According to DFT-r2SCAN, YScN2 in R-3m, No. 166 (T = 600 K) has a cutoff frequency for 50% of the phonon heat transport in 100 nm grains of 150 1/cm and a cutoff frequency for 90% of the phonon heat transport in 100 nm grains of 389 1/cm.
At the PET-OMat-S (machine-learned potential) level, Ba2Ca2BiTe2Br in I4/mmm shows a Hill-averaged shear modulus GH of 15.67 GPa, a Hill Young's modulus EH of 39.19 GPa, a second-order elastic constant C11 of 67.22 GPa, a second-order elastic constant C12 of 10.80 GPa, a second-order elastic constant C13 of 8.28 GPa and a second-order elastic constant C33 of 49.29 GPa.
According to DFT-r2SCAN, NaMnO4 in P21/c has an energy above hull (E_hull) of 62 meV per atom, an E_coh per atom of 4.10 eV/atom and a calculated density of 2.81 g/cm³.
At the r2SCAN+rVV10 level, a-Al0.6Zr0.26Mg0.14O1.56 (remark: a learned potential made the glass; this method failed its lab check; its conductivities tend to be low) shows a kAF (T = 600 K) of 1.45 W/(m K).
According to DFT-r2SCAN, RhAuZn2 in P4/mmm, No. 123 has a temperature coefficient of resistance (TCR) at 300 K of 0.35 % per K, a 77 K resistivity of 1.3 micro-ohm cm, a resistivity of a 8 nm nanowire along the most favorable of the three axes at 300 K of 23 micro-ohm cm, a current-weighted electron mean free path at 300 K of 30 nm, a Drude relaxation time at 300 K of 29 fs and a carrier thermal conductivity at 300 K according to the Wiedemann–Franz law of 100 W/(m K).
At the r2SCAN+rVV10 level, Mg2PdAu8 in C2/m, No. 12 shows a DOS within ~0.4 eV of EF of 0.264 states/eV per atom.
According to DFT-r2SCAN, TmPtIn in P-62m has an incompressibility of 116 GPa.
At the DFT-r2SCAN level, a-Si0.69Al0.31O1.84 (remark: a learned potential made the glass) shows a computed electronic gap counting tail states of 4.765 eV.
According to G0W0@r2SCAN, LuAl3C3 in P6_3/mmc, No. 194 (start: r²SCAN) has a G0W0-corrected r2SCAN minimum direct band gap of 2.02 eV and an offset of the smallest direct gap above the band gap in G0W0 starting from r2SCAN of 1.26 eV.
According to DFT-r2SCAN, a (211)-oriented surface of B4AsP3 in I-42m, No. 121 has a specific surface energy of 1.97 J/m^2.
According to DFT-r2SCAN, TiCrAg in P4/nmm, No. 129 has an incompressibility of 109 GPa.
At the DFT-r2SCAN level, NbRh2Hg in I4/mmm (-2% biaxial strain in the (001) plane) (remark: without LO-TO splitting) shows a highest phonon wavenumber at q = 0 (without LO–TO splitting) of 201 1/cm.
At the DFT-r2SCAN level, MnFeCoGe in F-43m, No. 216 shows a net magnetic moment μ of 1.78 μ_B/atom. When MnFeCoGe (F-43m) is measured, the saturation moment per atom is 0.95 μB (quaternary Heusler, Y type, quoted from earlier experiment).
At the revTPSS level, Rb3Ta2AsS11 in Cc, No. 9 shows a formation energy per atom of -0.89 eV/atom.
According to DFT-r2SCAN, the H_i defect in Mg2Zr in P-3m1, No. 164 (remark: in a cell of 18 atoms) has an interstitial hydrogen binding energy of 0.66 eV and a change in cell volume induced by one extra hydrogen atom of 3.2 Å3.
At the r2SCAN+rVV10 level, orthorhombic PbZrO3 (001) covered by C15 NdMg2 (100) (remark: this method failed a lab check: work of separation) shows a work of separation per unit area of 2.07 J/m^2.